First-principles data

optPBE-vdW run on ordered PbS0.2Te0.8 [C2/m] (remark: doubtful: it includes the strain energy of another functional's geometry) finished: formation energy = -0.46 eV/atom
DFT-r2SCAN run on SrCuO2 [Cmcm], (010) surface, ending in O over Sr finished: site-projected magnetic moment of the outermost Cu atoms = 0.48 μB
r²SCAN+rVV10 run on Pb5Bi2Se2S6 [P-3m1] finished: minimum bismuth–selenium bond distance d_min = 2.85 Å, minimum lead–sulfur bond distance d_min = 2.96 Å
DFT-r2SCAN run on Cu3Zn2Sb [P-3m1] finished: DOS within ~0.2 eV of E_F = 0.306 states/eV per atom, direction-averaged Drude plasma frequency = 8.291 eV, bare in-plane plasma frequency ω_p,ab = 7.581 eV, Drude plasma frequency for light polarized along c = 9.556 eV, direction-averaged ρλ = 8.213 10⁻¹⁶ Ω m², bulk resistivity × MFP, basal plane = 9.590 10⁻¹⁶ Ω m²
r²SCAN with HSE06 band edges run on magnesium orthogermanate [Fd-3m], H_i, at the chemical potential limit most favorable to the defect finished: defect formation energy of the +1 charge state for E_F at the valence band edge = -1.52 eV, defect formation energy of the -1 charge state for E_F at the valence band edge = 7.20 eV
r²SCAN+rVV10 run on Ba2GdAlSe5 [P-1] finished: paramagnetic Curie–Weiss temperature = -2.7 K
DFT-r2SCAN run on potassium cyanide [R3m] finished: shear modulus = 7.0 GPa, E-modulus = 18.9 GPa, Poisson's ratio (μ) = 0.35, crystallographic density D_x = 1.87 g/cm³, bulk modulus = 19.4 GPa, universal elastic anisotropy index = 2.1; vs experiment: KCN (NaCl type, Fm-3m): bulk modulus 14.3 GPa; KCN (cubic, Fm-3m): density 1.52 g/cm³
r²SCAN+rVV10 run on C24H48N2O2 [P-1] finished: energy above the convex hull = 99 meV/atom, atomization energy per atom = 4.30 eV/atom, crystallographic density D_x = 1.19 g/cm³
DFT-r2SCAN run on Li2PtS2 [Immm] finished: minimum platinum–sulfur bond distance d_min = 2.35 Å, minimum lithium–sulfur bond distance d_min = 2.50 Å
r²SCAN+rVV10 with HSE06 band edges run on Al(110)/InP(110) interface (remark: this method failed a lab check: a barrier's change between two metals on one substrate) finished: electron Schottky barrier = 0.304 eV, hole Schottky barrier = 1.08 eV; vs experiment: Al on InP: Schottky barrier for electrons 0.52 eV (300 K, n-type), Schottky barrier for holes 1.12 eV ((100) face, 300 K, p-type, chemically etched surface, C-V)
DFT-r2SCAN run on Ca2MnH6 [Fm-3m] finished: highest spin moment in any atom-centred sphere = 0.77 μB
DFT-HSE06 run on Sc2Si2O7 [P-1] finished: calculated minimum direct band gap = 5.83 eV
DFT-r2SCAN run on Zn2InO2(PO4) [C2/c] (remark: has imaginary modes) finished: minimum phonon frequency (negative if imaginary) = -115 cm-1, ω_max = 1141 cm-1, maximum ω_LO(Γ) = 1141 cm-1
r²SCAN+U run on Sr2CuPtO6 [I4/m] finished: energy above the convex hull = 56 meV/atom, crystallographic density D_x = 7.13 g/cm³, ΔH_f (incl. SOC) = -1.716 eV/atom
DFT-r2SCAN run on KNaLaNbO5 [P4/nmm] finished: atomic volume = 15.4 Å³ per atom; vs experiment: volume 15.55 Å³/atom (diffraction)
r²SCAN+U run on Ni2Fe3Cr(PO4)6 [R3] finished: ⟨q_Bader⟩(Ni) = 1.47 e, ⟨q_Bader⟩(Fe) = 2.07 e, ⟨q_Bader⟩(Cr) = 2.23 e, ⟨q_Bader⟩(P) = 3.90 e, ⟨q_Bader⟩(O) = -1.45 e
DFT-r2SCAN run on KSrBP2O8 [Cc] finished: energy above the convex hull = 0.0 meV/atom, atomization energy per atom = 5.69 eV/atom, crystallographic density D_x = 3.06 g/cm³; vs experiment: KSrBP2O8 (tetragonal, I-42d): density 3.1 g/cm³ (calculated from X-ray cell)
PBE0 run on ordered CaZr0.5Ti0.5SiO5 [P-1] finished: calculated minimum direct band gap = 5.89 eV, crystallographic density D_x = 3.73 g/cm³, decomposition energy (negative if stable) = 10 meV/atom
DFT-HSE06 run on LiErS2 [R-3m], free carriers (electrons) finished: Seebeck coefficient (1e+18 cm⁻³ doping, 300 K) = -509 μV K⁻¹, Seebeck coefficient (1e+19 cm⁻³ doping, 300 K) = -313 μV K⁻¹, Seebeck coefficient (1e+20 cm⁻³ doping, 300 K) = -135 μV K⁻¹, Seebeck coefficient (1e+21 cm⁻³ doping, 300 K) = -35 μV K⁻¹
r²SCAN+rVV10 run on ZnPtCl6 [C2] finished: m_e* = 2.60 m₀
AM05 run on Ta3MoN2 [P3m1] finished: formation energy = -0.70 eV/atom
r²SCAN+rVV10 run on WTeSe [Cm] finished: crystallographic density D_x = 9.25 g/cm³, decomposition energy (negative if stable) = 32 meV/atom, atomization energy per atom = 4.87 eV/atom
DFT-r2SCAN run on Sr4Mg3Ga2 [C2/m] finished: energy above the convex hull = 78 meV/atom, atomization energy per atom = 2.21 eV/atom, crystallographic density D_x = 3.16 g/cm³
DFT-r2SCAN run on La2PdAu3Zn4 [P-4m2] finished: principal component of the electric field gradient at the lanthanum site = -1.78 ×10²¹ V/m², La-site field-gradient asymmetry parameter = 0.78, size of the La NMR quadrupolar coupling C_Q = 8.87 MHz, highest-frequency La NQR line = 1.78 MHz, principal component of the electric field gradient at the palladium site = 8.77 ×10²¹ V/m², Pd-site field-gradient asymmetry parameter = 0.00
DFT-r2SCAN run on Cd2(SeO3)F2 [Pnma] finished: mean Cd on-site force constant = 152 N/m, mean Se on-site force constant = 543 N/m, mean O on-site force constant = 221 N/m, mean F on-site force constant = 86 N/m
DFT-r2SCAN run on LaMgZn5 [Pnma] finished: La 5d orbital occupancy per atom = 3.3, centre of gravity of the occupied La 5d states with respect to the Fermi energy = -2.14 eV, La 4f orbital occupancy per atom = 0.2, centre of gravity of the occupied La 4f states with respect to the Fermi energy = -1.45 eV, Zn 3d orbital occupancy per atom = 10, centre of gravity of the occupied Zn 3d states with respect to the Fermi energy = -7.58 eV
DFT-r2SCAN run on AmHP4O12 [P-1] finished: calculated band-gap energy = 0.78 eV
r²SCAN+rVV10 run on Mg(H2PO2)2·6H2O [P4_2/nmc] finished: H 1s orbital occupancy per atom = 0.5, occupied H 1s band center relative to the valence band maximum = -5.22 eV, P 3p orbital occupancy per atom = 1.9, occupied P 3p band center relative to the valence band maximum = -4.60 eV, O 2p orbital occupancy per atom = 5.1, occupied O 2p band center relative to the valence band maximum = -2.74 eV
DFT-HSE06 run on lucabindiite (KAs4O6Cl) finished: calculated band-gap energy = 4.69 eV
DFT-r2SCAN run on CuZn3 [Cmcm] finished: ⟨q_Bader⟩(Cu) = -0.17 e, ⟨q_Bader⟩(Zn) = 0.06 e
r²SCAN shifted to the HSE06 gap run on Mg5CrSe6 [C2/m] finished: refractive index at 589 nm at 30° to the c axis = 2.27, index of refraction for b-polarized light (589 nm) = 2.38, refractive index at 589 nm in a direction 11° from the a axis = 2.51
DFT-r2SCAN run on ScMn2B2 [I4/mmm] finished: crystallographic density D_x = 5.33 g/cm³, decomposition energy (negative if stable) = 53 meV/atom, atomization energy per atom = 5.06 eV/atom, density of states at the Fermi energy = 0.39 per eV per atom